Calculated properties

DFT (r2SCAN) predicts that cubic IrPtAl2 (Fm-3m, #225) has a theoretical density of 13.13 g cm⁻³, an E_coh of 5.93 eV per atom and a density of states at the Fermi energy of 0.591 per eV per atom.
DFT (r2SCAN) predicts that fluorite-type LaH2 (Fm-3m, #225) has an electron-phonon resistivity at 300 K of 21.1 μΩ-cm. Experiment gives LaH2 (Fm-3m) a resistivity of 30 μΩ cm (295 K).
DFT (r2SCAN) gives AlB2-type VB2 (P6/mmm) a 300 K lattice-scattering resistivity in the basal plane of 9.300 μΩ-cm, an e-ph resistivity at 300 K (I ∥ c) of 6.515 μΩ-cm, an electron-phonon mass enhancement parameter λ of 0.319 and a mean free path of electrons at 300 K of 9.434 nm. When it is measured, the resistivity is 13 μΩ cm (295 K, handbook value) and the resistivity is 22.7 μΩ cm (293 K).
DFT (r2SCAN) gives tetragonal Ca2CuO2F2 (I4/mmm, #139) a theoretical density of 4.09 g cm⁻³, a decomposition energy (negative if stable) of 12 meV atom⁻¹ and an E_coh of 5.17 eV per atom.
PET-MAD-S 1.6 (machine-learned potential) gives Hf4CN2 (I4/mmm) a mean atomic volume of 13.5 Å³ per atom.
DFT (r2SCAN) predicts that tetragonal KCuCrF6 (I-4m2, #119) has an enthalpy of formation of -2.68 eV per atom.
DFT-LDA predicts that wurtzite ZnS (P63mc) (+3% biaxial strain in the (0001) plane) has a computed minimum direct energy gap of 1.992 eV. As measured, unstrained ZnS (2H, P63mc) has a band gap of 3.91 eV (2 K, gap at Gamma).
hybrid DFT (HSE06) predicts that tetragonal ThP2Se6 (P42/m, #84) has a computed minimum direct band gap of 2.64 eV.
DFT (PBE) predicts that tetragonal CaAu2 (I4/mmm, #139) has a magnetization M of 0.00 μB/atom.
DFT (r2SCAN) predicts that tetragonal Ni8Pd4Te5 (I4/m, #87) has a magnetization M of 0.00 μB/atom.
DFT (PBEsol) predicts that Hg3BO3 (R-3) has a theoretical density of 9.14 g cm⁻³.
DFT (PBEsol) predicts that monoclinic ordered Cd0.75Zn0.25S0.5Se0.5 (Pm, #6) has a conduction-band effective mass of 0.09 mₑ.
r²SCAN+rVV10 gives Tl3ThF7 (Cmcm) a theoretical density of 8.51 g cm⁻³, a decomposition energy (negative if stable) of -9 meV atom⁻¹ and an E_coh of 4.89 eV per atom.
DFT (r2SCAN) predicts that BaCaCdBiAs (Cmc21) has an enthalpy of formation of -0.96 eV per atom.
DFT (PBEsol) predicts that B replacing C (next to 3 Si and 1 W) in trigonal WSiC2 (P3m1, #156) (1 of 18 replaced) has a mean density of states in a window of roughly ±0.4 eV centred on E_F of 0.268 states/eV per atom.
DFT (PBEsol) gives rhombohedral AlBP2 (R3m, #160) ([0001] axis strained uniaxially by +1.6%) a lowest optical-branch frequency at the BZ center (negative for an imaginary mode) of 134.3 cm-1.
r²SCAN+U+rVV10 gives trigonal Ca2Mn2AsBr5 (P-3m1, #164) an enthalpy of formation of -1.57 eV per atom.
DFT (r2SCAN) predicts that hexagonal TiWRuC (P-6m2, #187) (fixed HfWRuC cell) has an average nearest-neighbor distance of 2.316 Å and a mean distance between the titanium site and the 3 closest atoms of 2.166 Å.
r²SCAN+U gives cubic CrF2 (Im-3m, #229) a maximum local moment m_max of 2.99 Bohr magnetons, a saturation magnetization of 0.00 T and a magnetic energy difference ΔE = E_other − E_FM (lowest-energy other order) of -37 meV per magnetic atom. In experiments on CrF2 (distorted rutile, P21/c), the ordered moment is 3.96 μB (for Cr).
r²SCAN+rVV10 gives GaO (Pbca) an enthalpy of formation of -1.80 eV per atom.
DFT (PBEsol) predicts that trigonal ordered Ga0.75Al0.25P (P3m1, #156) has an a-axis lattice constant of 3.840 Å, a lattice parameter c of 12.65 Å, a theoretical density of 3.702 g cm⁻³ and an average nearest-neighbor distance of 2.355 Å.
hybrid DFT (HSE06) predicts that InAl2N3 (Cmc21) has a computed minimum direct band gap of 3.55 eV, a theoretical density of 4.94 g cm⁻³ and a decomposition energy (negative if stable) of 34 meV atom⁻¹.
optB88-vdW gives Sn2Si3 (Imm2) (remark: doubtful: the gap is so narrow that the bands may be crossed or inverted) a computed minimum direct energy gap of 0.094 eV.
r²SCAN+rVV10 gives monoclinic Ho2Sb5 (P21/m, #11) a theoretical density of 7.99 g cm⁻³, a decomposition energy (negative if stable) of 26 meV atom⁻¹ and a density of states at the Fermi energy of 0.25 per eV per atom.
DFT (r2SCAN) predicts that AlAs (under 4 GPa) has a mean atomic volume of 21.8 Å³ per atom. When AlAs (F-43m) at ambient pressure is measured, the volume is 22.67 Å³/atom (diffraction).
DFT (PBEsol) predicts that TaV3 (Fm-3m) has an incompressibility of 197 GPa.
DFT-LDA gives cubic Ag3Rh (Pm-3m, #221) an enthalpy of formation of 0.23 eV per atom.
DD-r²SCANH with spin-orbit coupling gives CaTaBO5 (C2/c) a computed E_g of 5.93 eV.
hybrid DFT (HSE06) predicts that rhombohedral ordered Ga1.125Al0.875O3 (R3, #146) has a computed E_g of 5.72 eV.
DFT (PBEsol) gives tetragonal CaWO4 (I41/a, #88) a theoretical density of 6.204 g cm⁻³, an average nearest-neighbor distance of 1.905 Å, an a-axis lattice constant of 5.234 Å, a lattice parameter c of 11.25 Å and a mean distance between the tungsten site and the 4 closest atoms of 1.802 Å. Measurements on it find a density of 6.062 g/cm³ (293 K) and a = 5.243, c = 11.374 Å (scheelite).
r²SCAN+rVV10 predicts that BiCdO2Br (I4mm) has a theoretical density of 7.68 g cm⁻³ and an E_coh of 3.48 eV per atom.
DFT (r2SCAN) gives Heusler LiPd2Ge (Fm-3m) (-3% uniaxial strain along [001]) a basal-plane resistivity scaling figure of merit (ρ_0λ) of 7.523 10⁻¹⁶ Ω m² and a bulk resistivity × MFP, c direction of 8.560 10⁻¹⁶ Ω m².